Simulation summary

crystal & symmetry & case & functional & remark & result & experimental value \\
\hline
low quartz (SiO$_2$) & - & - & GW (G0W0 from PBE) & - & computed energy band gap 8.83 eV & band gap = 8.6 eV (XPS valence edge plus core-level electron energy loss onset) \\
25 µm of 2H-GaN, doped to 2e15 cm⁻³ & - & - & VASP (mBJ) & - & V_(BR) 4580 V; peak E-field at breakdown 2.32 MV/cm; field at which the electron impact ionization coefficient reaches 10⁴ cm⁻¹ 4.12 MV/cm & - \\
CuYS$_2$ & Pnma, No. 62 & - & hybrid DFT (HSE06) & - & computed energy band gap 2.66 eV & - \\
Sr2GaOsO6 & R-3m & - & r2SCAN+rVV10 & - & calculated density 7.39 g/cm3; energy above the lowest-energy combination of other phases 17 meV atom⁻¹; cohesive energy 5.61 eV/atom & - \\
VMn$_2$O$_4$ & Cm, No. 8 & - & r2SCAN+U & - & calculated density 4.75 g/cm3; energy above the lowest-energy combination of other phases 75 meV atom⁻¹ & - \\
ScAuO$_2$ & R$\bar{3}$m, No. 166 & - & hybrid DFT (HSE06) & - & computed minimum direct band gap 2.91 eV & - \\
Bi$_2$Te$_2$Se & R$\bar{3}$m, No. 166 & nanosheet, 1 layer & PET-MAD-S 1.6+D3(BJ) (machine-learned potential) & - & cleavage energy E$_{cl}$ 0.34 J m-2 & - \\
Pt$_2$COCl$_4$ & P$\bar{1}$, No. 2 & - & r2SCAN+D4 & - & calculated density 5.12 g/cm3; energy above the lowest-energy combination of other phases 55 meV atom⁻¹ & - \\
Ga6AlP2As5 & Cm & +1% uniaxial strain along [100], other dimensions held & HSE06@PBE & doubtful: the k-mesh, or the interpolation on it, may be too coarse & computed energy band gap 1.38 eV & - \\
TaI$_2$F$_7$ & C2/c, No. 15 & - & hybrid DFT (HSE06) & - & computed minimum direct band gap 2.23 eV & - \\
Hf$_4$CN$_2$S$_2$ & P$\bar{3}$m1, No. 164 & - & r2SCAN+rVV10, from the optical spectrum & - & ħω_p (Drude) 4.01 eV & - \\
ZnLa$_2$O$_2$Cl$_4$ & P$\bar{4}$m2, No. 115 & - & r2SCAN+rVV10, Reuss's bound at 300 K & - & Reuss bulk modulus K$_R$ at room temperature (r2SCAN) 32 GPa & - \\